Computed values

C11H9ClCuN9 (P21/m)
functional: r2SCAN+rVV10
mean atomic volume: 10.1 Å³ per atom

Sr3CaN2F2 (R-3m, #166)
functional: r2SCAN
mean atomic volume: 18.1 Å³ per atom

hexagonal YGaO3 (P63cm, #185)
functional: r2SCAN+rVV10
mean atomic volume: 12.2 Å³ per atom

Rb2TiPoS2 (Cmcm, #63)
functional: r2SCAN+rVV10
mean atomic volume: 31.0 Å³ per atom

ZrTi6C2N5 (Cm), -2% uniaxial strain along [010]
functional: PET-OMat-S (machine-learned potential)
mean atomic volume: 10.1 Å³ per atom

Ag5Hg (Cmmm, #65)
functional: r2SCAN+rVV10
mean atomic volume: 17.6 Å³ per atom

Ca2ZrTiGe2O10 (P-1, #2)
functional: r2SCAN
mean atomic volume: 12.6 Å³ per atom

V3Fe3C (Fd-3m, #227)
functional: r2SCAN
mean atomic volume: 11.4 Å³ per atom

CrB-type niobium monoboride, +3% biaxial strain in the (010) plane
functional: optB86b-vdW
mean atomic volume: 12.0 Å³ per atom
measured: unstrained NbB (Cmcm): volume 11.39 Å³/atom (diffraction)

strontium peroxide (SrO2) (I4/mmm, #139)
functional: r2SCANh
mean atomic volume: 13.8 Å³ per atom
measured: volume 13.76 Å³/atom (diffraction)

Cs2LiYI6 (Fm-3m, #225), +2% uniaxial strain along [110]
functional: B1WC
mean atomic volume: 41.4 Å³ per atom

CsZnScTe3 (Cmcm)
functional: r2SCAN+rVV10
mean atomic volume: 33.4 Å³ per atom

CsSbTe2 (R3m)
functional: PBEsol
mean atomic volume: 38.2 Å³ per atom

Cu2Sc2STe3 (C2, #5), +1% biaxial strain in the (100) plane
functional: optPBE-vdW
mean atomic volume: 24.2 Å³ per atom

Hf2Au (I4/mmm, #139)
functional: PET-OMATPES (a learned potential that was trained on r2SCAN), at its own relaxed structure and not DFT's
mean atomic volume: 20.2 Å³ per atom
measured: volume 20.19 Å³/atom (diffraction)

IrGa2O6 (Pnnm, #58)
functional: PBEsol
mean atomic volume: 10.7 Å³ per atom

CdZnS2 (P3m1, #156)
functional: LDA
mean atomic volume: 21.4 Å³ per atom

Sr2CuAsO (P21/m, #11)
functional: MACE-MPA-0 (machine-learned potential)
mean atomic volume: 21.6 Å³ per atom

MgIn2Cl4 (C2/m)
functional: PBEsol
mean atomic volume: 25.9 Å³ per atom

Sr2Fe3O3Se2 (Pbam)
functional: r2SCAN
mean atomic volume: 15.8 Å³ per atom

Ba2CaTe3 (Fddd, #70)
functional: r2SCAN+rVV10
mean atomic volume: 39.3 Å³ per atom

Mo5WCo2 (P-4m2, #115)
functional: SevenNet-0 (machine-learned potential)
mean atomic volume: 14.8 Å³ per atom

InGaAlP3 (P63mc)
functional: r2SCAN
mean atomic volume: 22.1 Å³ per atom

NiPd9In2 (P4/mmm)
functional: r2SCAN
mean atomic volume: 15.3 Å³ per atom

Y2ZrAg3 (P-3m1, #164)
functional: N12
mean atomic volume: 22.1 Å³ per atom

Hf2Pt2ZnHg (C2/m, #12), +1.6% biaxial strain in the (001) plane
functional: SevenNet-l3i5 (machine-learned potential)
mean atomic volume: 18.5 Å³ per atom

La6LuScO2 (Fm-3m, #225), -1% biaxial strain in the (001) plane
functional: rMS-RPBEl
mean atomic volume: 26.9 Å³ per atom

LaSc2S4 (Cmcm, #63)
functional: r2SCAN
mean atomic volume: 21.3 Å³ per atom

Sr2Pd6Ge3 (P-62m, #189)
functional: r2SCAN
mean atomic volume: 19.4 Å³ per atom

Sr2Fe2OSe2F2 (I4/mmm)
functional: OFR2
mean atomic volume: 16.8 Å³ per atom

PrMn2Ge2 (I4/mmm, #139)
functional: r2SCAN
mean atomic volume: 19.3 Å³ per atom

Ti3Sn7O20 (Cmmm, #65)
functional: r2SCAN
mean atomic volume: 11.6 Å³ per atom